Computed values

formula & symmetry & system & theory & remark & result & experimental value \\
\hline
strontium palladium platinum silicide SrPdPtSi$_{2}$ & I$\bar{4}$m2 & - & DFT-r2SCAN & - & mean atomic volume 18.5 Å³ per atom & - \\
CH$_{3}$Cl$_{3}$Sn & Pnma & at 3 gigapascals & HSE06+D3 & - & lattice parameter a 6.028 Å; cell parameter along the b axis 8.956 Å; lattice constant c 9.792 Å; density 3.017 g/cc; average nearest-neighbor distance ⟨d$_{NN}$⟩ 1.676 Å; shortest center-to-vertex distance in the H coordination polyhedron 1.084 Å & CH3Cl3Sn (Pnma): a = 6.411, b = 9.564, c = 10.637 Å (293 K, diffraction, on the paper's own axes) \\
Au2InAlSe4 & I-4 & - & r²SCAN+rVV10 & - & Im ε$_{inter}$ at ħω = 3 eV 6.2; Im ε$_{inter}$ at ħω = 5 eV 6.9 & - \\
monoclinic Mo(PO$_4$)F & C2/m, No. 12 & temp. 600 K & r²SCAN+U & - & cubic force at classical thermal amplitudes (% of harmonic) 19; percentage share of four-phonon interactions in the scattering of heat-conducting phonons 29; coherences' conductivity κ$_{C}$ as a percentage of total lattice thermal conductivity 22 & - \\
calcium gold antimonide Ca$_{2}$Au$_{6}$Sb & P$\bar{3}$m1 & - & SevenNet-l3i5 (machine-learned potential) & - & formation enthalpy -0.53 eV atom⁻¹ & - \\
LaGa$_{2}$ intermetallic & P6/mmm & +1% uniaxial strain parallel to [1$\bar{1}$00] & DFT-r2SCAN & without LO-TO splitting & top zone-centre optical mode 243 cm^-1 & - \\
sodium aluminum telluride NaAlTe$_{2}$ & I$\bar{4}$2d & - & DFT-PBEsol & - & hole eff. mass (directional harmonic avg.) 0.444 m_0; elastic stiffness constant C$_{11}$ 48.01 GPa; elastic stiffness constant C$_{12}$ 20.79 GPa; elastic stiffness constant C$_{13}$ 20.18 GPa; elastic stiffness constant C$_{33}$ 17.43 GPa & - \\
HfGe on c-BN(001) & - & - & r²SCAN with HSE06 band edges & this method failed its lab check & n-type barrier height 3.38 eV; p-type barrier height 2.40 eV & - \\
amorphous Si$_{40}$N$_{40}$O$_{20}$ & - & point defect S$_{N}$, averaged over sites & DFT-HSE06 & this method missed its lab check in oxides; a learned potential made the glass & E$_{vert}$(0→+1) referenced to the valence band maximum 0.82 eV; vertical defect level below E$_{c}$, charge state 0 to +1 3.77 eV; E$_{vert}$(0→-1) referenced to the valence band maximum 3.99 eV; vertical defect level below E$_{c}$, charge state 0 to -1 0.60 eV & - \\
barium lanthanum zinc oxide BaLa$_{2}$ZnO$_{5}$ & I4/mcm & - & an estimate of Ce³⁺'s light (PBEsol ΔSCF and a learned potential's force constants, scaled to measurement) & - & estimated E$_{em}$ (Ce³⁺, 5d→4f) 2.39 eV & - \\
RhPt$_{2}$ intermetallic & Immm & (110) surface & DFT-r2SCAN & - & surface energy σ 1.80 J m⁻² & - \\
Rb$_{5}$ClF$_{4}$ & C2/m & - & r²SCAN + spin-orbit coupling & - & r²SCAN energy gap with spin-orbit interaction 5.73 eV & - \\
La4Hf & R-3m & at 2 GPa & HISS & - & mean atomic volume 32.9 Å³ per atom & - \\
strontium palladium silicide Sr$_{3}$PdSi$_{2}$ & P2$_{1}$/c & - & r²SCAN shifted to the HSE06 gap & - & calculated onset energy in excess of the band gap E$_{g}$ 0.12 eV; direct absorption edge (α = 10 μm⁻¹) 0.71 eV; direct optical absorption coefficient α at λ = 589 nm 46 per μm; ideal solar cell efficiency for a 0.5 μm thick absorber with direct absorption only 2.4 % & - \\
indium chromium telluride InCrTe$_{2}$ & R$\bar{3}$m & - & r²SCAN+rVV10 & - & plasma frequency ω$_{p}$ 2.54 eV; root mean square (RMS) electron velocity on the Fermi surface 3.00 ×10⁵ m/s; resistivity–mean free path product (ρλ) 33.2 ×10⁻¹⁶ Ω m²; minimum unscreened plasma frequency 1.59 eV; largest principal plasma frequency 2.90 eV; ρ × λ (best axis) 29.8 ×10⁻¹⁶ Ω m² & - \\
lithium niobium bromide Li$_{2}$NbBr$_{6}$ & R$\bar{3}$ & - & r²SCAN+rVV10 & - & effective valence band density of states (300 K) 1.6e+20 cm⁻³; spacing between the uppermost valence band and the next one of like spin 1.64 eV; energy separation between the spin-up and spin-down valence-band maxima 1.68 eV & - \\